{"formula": "half-Heusler TbNiSb", "xc": "r²SCAN", "remark": "signs depend on the cell's orientation", "electronic contribution to the Pockels coefficient r41 [pm/V]": 2.88}
{"formula": "Ni8Zr5Ti3", "sg": "I4/mmm", "case": "+1.5% shear strain between [100] and [001]", "xc": "EAM (force field)", "ΔE vs. the undeformed cell [meV per atom]": 0.887, "shear stress [GPa]": 1.264}
{"formula": "HfPd2Zn", "sg": "P4/mmm", "xc": "r²SCAN", "real part of the dielectric constant at a wavelength of 633 nm": -0.06, "imaginary permittivity ε″ at 633 nm": 11}
{"formula": "LaYCu2Si2", "sg": "P-3m1", "xc": "r²SCAN", "NN Cu–Si separation [Å]": 2.40, "NN Y–Cu separation [Å]": 3.02, "NN La–Si separation [Å]": 3.20}
{"formula": "Sr6CaHf(BO3)6", "sg": "R-3", "case": "valence-band holes", "xc": "r2SCAN+SOC", "remark": "The holes are so heavy that they may hop rather than move in bands, which the calculation assumes", "Seebeck coefficient at room temperature and a carrier concentration of 1e+18 cm⁻³ [μV K⁻¹]": 766, "Seebeck coefficient at room temperature and a carrier concentration of 1e+19 cm⁻³ [μV K⁻¹]": 567, "Seebeck coefficient at room temperature and a carrier concentration of 1e+20 cm⁻³ [μV K⁻¹]": 368, "Seebeck coefficient at room temperature and a carrier concentration of 1e+21 cm⁻³ [μV K⁻¹]": 164}
{"formula": "LiPTeO5", "sg": "P-1", "xc": "r²SCAN", "NN P–O separation [Å]": 1.50, "NN Te–O separation [Å]": 1.92, "NN Li–O separation [Å]": 1.96}
{"formula": "Hf7B4C4", "sg": "Immm", "xc": "r²SCAN", "plasma frequency ωp [eV]": 3.33, "vF,rms [×10⁵ m/s]": 5.93, "ρ0λ product [×10⁻¹⁶ Ω m²]": 27.6, "minimum plasma energy ħω_p [eV]": 1.38, "largest intraband plasma frequency [eV]": 4.01, "product of resistivity and electron mean free path along the most favourable axis [×10⁻¹⁶ Ω m²]": 19.6}
{"formula": "Mn2N", "sg": "Pnnm", "case": "+2% equibiaxial strain in (001)", "xc": "r²SCAN", "net spin moment [μ_B/atom]": 1.71}
{"formula": "Pd2Cu7Al2Sn", "sg": "Imm2", "xc": "GGA-PBEsol", "formation energy from the elements [eV atom⁻¹]": -0.27}
{"formula": "FeCo4Ge3", "sg": "P4/mmm", "xc": "HSE12s", "remark": "doubtful", "V/N [Å³ per atom]": 14.4}
{"formula": "AsSe", "sg": "P2_1/c", "case": "+1% strain applied along the [010] axis", "xc": "rev-vdW-DF2", "V/N [Å³ per atom]": 26.1, "lab value": "unstrained AsSe (P21/c): volume 26.68 Å³/atom (diffraction)"}
{"formula": "CoNi7", "sg": "Fm-3m", "case": "cell parameters taken from CoIr7", "xc": "r²SCAN", "lowest ω_opt(Γ) (< 0 if imaginary) [cm-1]": 80.31}
{"formula": "Al0.75In0.25N/GaN heterojunction, coherently strained to (0001)-oriented GaN", "xc": "HSE06+SOC", "theoretical bandgap of Al0.75In0.25N [eV]": 3.569, "theoretical bandgap of GaN [eV]": 3.223}
{"formula": "Ti3VNi2", "sg": "Pmma", "xc": "r²SCAN", "modulus of rigidity (G) [GPa]": 36.3, "elastic modulus (E) [GPa]": 101, "lateral contraction ratio ν": 0.39, "calculated density [g/cm3]": 6.14, "bulk modulus of elasticity [GPa]": 146, "universal anisotropy index A^U": 2.4}
{"formula": "Ba4FeRe2O12", "sg": "C2/m", "xc": "r2SCAN+U", "V/N [Å³ per atom]": 13.9}
{"formula": "a-Fe0.73Hf0.15Co0.12", "xc": "r²SCAN", "remark": "a learned potential made the glass", "mass density (ρ) [g/cm3]": 9.384, "average atomic coordination": 12.58, "average bond length [Å]": 2.663, "formation energy E_f [eV atom⁻¹]": 0.031}
{"formula": "BaSnS3", "sg": "Pnma", "case": "Ba on the Sn site (Ba_Sn), under the most favorable growth conditions for the defect", "xc": "r2SCAN+rVV10 with HSE06 band edges", "remark": "further charges may be stable", "charge-state -1 formation energy (EF at the VB maximum) [eV]": 3.86, "charge-state -2 formation energy (EF at the VB maximum) [eV]": 4.86}
{"formula": "TiCo2Rh", "sg": "P4/mmm", "xc": "r²SCAN", "volume scaling exponent of the magnetic moment": 0.67, "bulk modulus of elasticity [GPa]": 194}
{"formula": "Cd2NiF6", "sg": "P4_2/mnm", "xc": "r2SCAN+U shifted to the HSE06 gap", "RI at 589 nm (polarization ⊥ c)": 1.55, "c-axis refractive index at 589 nm": 1.58}
{"formula": "a-Al2O3 covered by Pt3Sr", "xc": "r²SCAN", "remark": "a learned potential made the glass; this method failed a lab check: effective work function on HfO₂", "effective work function of the metal on the dielectric [eV]": 3.68}
{"formula": "Rb2MoCl2F4", "sg": "C2/m", "xc": "r2SCAN+U", "maximum spin moment within an atomic sphere [μB]": 1.07}
{"formula": "Ba2Ta2O7", "sg": "Cmcm", "case": "300 K", "xc": "r²SCAN", "cubic anharmonic force as a percentage of the harmonic force at classical thermal displacements": 15, "4ph percentage of the scattering rate of heat-carrying modes": 7, "100 × κC/(κP + κC)": 14}
{"formula": "Ti4Ta2In", "sg": "C2/m", "xc": "r²SCAN", "NN Ti–Ta separation [Å]": 2.80, "dNN(Ti–Ti) [Å]": 2.82, "dNN(In–In) [Å]": 2.87}
{"formula": "LiTaTeO6", "sg": "R3", "xc": "r²SCAN", "frequency of the highest phonon mode [cm-1]": 940, "frequency of the highest longitudinal optical (LO) mode at the Γ point [cm-1]": 935, "average phonon frequency ⟨ω⟩ [cm-1]": 401, "Debye temperature ΘD based on the mean phonon frequency ⟨ω⟩ [K]": 768, "widest phononic band gap [cm-1]": 112, "zero-point vibrational energy [meV per atom]": 74.5}